Simulation summary

compound, space group, system, functional, remark, result, measured
beryllonite (NaBePO4), -, geometry optimized at the r²SCAN+rVV10 level, r²SCAN, "of the electrons alone, at long wavelengths", optical index n 1.56; optical birefringence 0.0104, "refractive index = 1.558 (beryllonite, at 589 nm, single listed index), size of the birefringence = 0.009 (beryllonite, single crystal, at 589 nm)"
La2Pd3ZnAl4, #115, -, r²SCAN, -, "perceptual lightness L* 80; color coordinate a* 0.00; b* (CIELAB color) 6; CIE 1976 a,b chroma 6", -
Ag3BiSe4, #121, -, PBEsol with spin–orbit coupling, -, temperature coefficient of resistivity at 300 K 0.34 % per K; ρ(77 K) 28 μΩ-cm; 8 nm wire resistivity at 300 K along the best of three axes 140 μΩ-cm; current-weighted electron mean free path at 300 K 2.7 nm; Drude momentum relaxation time at 300 K 7.1 fs; electron thermal conductivity k_e at 300 K (WF law) 5.9 W/m-K, -
HfTa5W6, #71, "(001) slab, 6.8 Å thick layer", r²SCAN, -, ⟨d_NN⟩ 2.769 Å; separation of the film's two opposite outermost atomic planes 4.534 Å; shortest interatomic distance d_min 2.761 Å, -
LiTlHPO3, C2, -, r2SCAN+rVV10, -, NN H–P separation 1.42 Å; NN P–O separation 1.53 Å; NN Li–O separation 1.91 Å; NN Tl–O separation 2.65 Å, -
Pb4Zr3TiO12, #8, -, HSE, -, ε_inf 5.24; optical index n 2.29; optical birefringence 0.074; below-bandgap Fresnel reflectance 0.154; optical polarizability 39.8 Å³ per formula unit, -
zincblende GaP, #216, -, r2SCAN with spin–orbit coupling, -, intrinsic Seebeck coefficient at 900 K -134 μV/K, -
C19H17NO3, #2, -, r2SCAN+rVV10, -, distance to the convex hull 164 meV atom⁻¹; cohesive energy 5.17 eV/atom; mass density 1.40 g/cm3, -
β-GaSe, P63/mmc, +0.5% uniaxial strain along [0001], SevenNet-0+D3(BJ) (machine-learned potential), -, mean atomic volume 24.9 Å3/atom, unstrained GaSe (P63/mmc): volume = 24.24 Å³/atom (diffraction)
Ti4CoBi2, I4/mcm, -, r²SCAN, without LO-TO splitting, highest phonon wavenumber at q = 0 (without LO–TO splitting) 346 cm-1, -
Ca2Mg3Au2In, #8, -, r²SCAN, -, N(E_F) including spin-orbit coupling 0.45 per eV per atom, -
Ba2Mg5In3, Ibam, -, r²SCAN, -, main component V_zz of the EFG tensor at Ba 3.50 ×10²¹ V/m²; η of the EFG at Ba 0.02; Ba NQCC (absolute value) 20.0 MHz; highest NQR transition frequency for Ba 9.99 MHz, -
LiCuS, #216, -, r2SCAN+rVV10, -, mean atomic volume 13.9 Å3/atom, -
ordered NiGa0.75Al0.25, #146, -, r²SCAN, -, Ni 3d PDOS per atom integrated over occupied states 8.9; occupied Ni 3d band centre relative to E_F -1.97 eV; Ga 4s PDOS per atom integrated over occupied states 1.1; occupied Ga 4s band centre relative to E_F -7.08 eV; Ga 4p PDOS per atom integrated over occupied states 2.4; occupied Ga 4p band centre relative to E_F -4.18 eV, -
Pd5PtCu6, C2/m, -, r²SCAN, -, product of resistivity and electron mean free path along the least favourable axis 13.5 ×10⁻¹⁶ Ω m², -
defect chalcopyrite CdGa2Se4, -, n-type conduction, r2SCAN with spin–orbit coupling, -, maximum power factor per unit relaxation time (PF/τ) at 300 K 1.7 ×10¹⁰ W/(m K² s); maximum power factor per unit relaxation time (PF/τ) at 600 K 4.6 ×10¹⁰ W/(m K² s); maximum power factor per unit relaxation time (PF/τ) at 900 K 8.5 ×10¹⁰ W/(m K² s), -
Ca5Bi3F, #140, Bi-on-F antisite defect (Bi_{F}), r2SCAN+rVV10 with HSE06 band edges, further charges may be stable, ε(0/-) − E_v 0.19 eV; E_c − ε(0/-) 0.23 eV, -
KPuIrO6, Imma, -, r2SCAN+U, -, mean atomic volume 16.4 Å3/atom, -
Rb3GePSe7, P-1, Ge vacancy, r2SCAN+rVV10 with HSE06 band edges, further charges may be stable, ZPL for capture of a valence-band hole (initial charge state -2) 1.47 eV; reorganisation energy λ for hole capture by a centre of charge -2 0.43 eV; average vibrational quantum for hole capture by a center of charge -2 12 meV; lower bound on the HR factor for hole capture at charge -2 36.4; classical NMP hole-capture barrier (initial charge state -2) 0.63 eV; peak photon energy emitted if hole capture by the -2 charge state is radiative 1.04 eV, -
La2ScNiRh2Sn3, #38, -, r²SCAN, -, "unscreened Drude plasma frequency ħω_p 2.97 eV; minimum principal-axis bare plasma energy ħω_p,min 2.46 eV; lowest volume plasmon energy E_p 13.73 eV; solar absorptance α_s (opaque) 46 %; VLT (10 nm film) 21 %; width of the hyperbolic frequency range 0.00 eV", -
NiCrO4·H2O, #15, at 300 kelvin, r2SCAN+U, -, wavenumber below which modes carry 50% of the heat in a polycrystal with 100 nm grains 76 cm-1; wavenumber below which modes carry 90% of the heat in a polycrystal with 100 nm grains 197 cm-1, -
YPd7, #225, -, r²SCAN, -, mean atomic volume 16.0 Å3/atom, -
Rb4OsO4, #12, -, r²SCAN, -, hole effective mass m_h* at 5° to the [101] axis 29 mₑ; hole eff. mass (b direction) 33 mₑ; hole effective mass m_h* at 19° to the [10−1] axis 39 mₑ, -
BeS, #186, at 600 kelvin, r²SCAN, -, median mean free path of heat carriers 51 nm; v_median of heat-carrying phonons 4.6 km/s; κ-weighted median phonon relaxation time 11 ps, -
BeZrTe, Cmmm, -, r2SCAN+rVV10, -, DOS at the Fermi level 0.26 per eV per atom, -
Ra2HgF8, #71, -, r²SCAN, -, formation energy -2.71 eV/atom, -
SbH3C2O4F6, Cc, -, r2SCAN+rVV10, -, Sb 5s PDOS per atom integrated over occupied states 0.6; occupied Sb 5s band center relative to the valence band maximum -8.40 eV; Sb 5p PDOS per atom integrated over occupied states 0.8; occupied Sb 5p band center relative to the valence band maximum -5.18 eV; H 1s PDOS per atom integrated over occupied states 0.4; occupied H 1s band center relative to the valence band maximum -8.70 eV, -
Cs3K2NpO6, C2/m, -, r²SCAN, -, distance to the convex hull 7 meV atom⁻¹; cohesive energy 4.27 eV/atom; mass density 5.34 g/cm3; SOC-corrected formation energy -2.211 eV/atom, -
MgHfIrAl, #216, at 300 kelvin, r²SCAN, -, force from third-order IFCs as % of that from second-order IFCs at classical thermal displacements 11; Γ_4ph as a percentage of Γ_total for heat-carrying phonons 4; off-diagonal contribution to lattice thermal conductivity in percent 2, -
C14H18CuN4O14, #2, -, r2SCAN+rVV10, -, average Bader charge of N -0.22 e; average Bader charge of H 0.35 e; average Bader charge of Cu 1.23 e; average Bader charge of C 0.47 e; average Bader charge of O -0.94 e, -
MgGa2Br2Cl6, #147, -, r2SCAN+rVV10, -, formation energy -1.47 eV/atom, -
C26H10F4S4, P21/c, at 2 GPa, HSE06+D3(BJ), doubtful: the cell isn't fully relaxed, electron effective mass 7.89 mₑ, -